Experimentally, Cu2GeS3 (Cc) has a band gap of 1.59 eV (exciton photoluminescence). Within r²SCAN+rVV10, monoclinic Cu2GeS3 [Cc] is found to have a computed band-gap energy of 0.46 eV.